[DFT (r2SCAN)] KSbSe2 (Cc): computed E_g = 2.33 eV
[HSEsol] CsAgMgSe2 (I-4m2): computed E_g = 2.31 eV
[DFT (r2SCAN)] In4NAs2Sb (Pmm2): computed E_g = 0.00 eV
[DFT-PBEsol] HfZr4NbN6 (Cm): computed E_g = 0.00 eV
[hybrid DFT (HSE06)] scheelite-type potassium tetraoxotechnetate(VII): computed E_g = 4.72 eV
[r²SCAN+rVV10] thallium(I) metaphosphate (P-42_1c): computed E_g = 3.79 eV
[DFT-PBE] fcc La (Fm-3m): computed E_g = 0.00 eV; vs measured: band gap = 0 eV (a metal, no gap)
[hybrid DFT (HSE06)] RaHgTeS (P6_3mc): computed E_g = 1.01 eV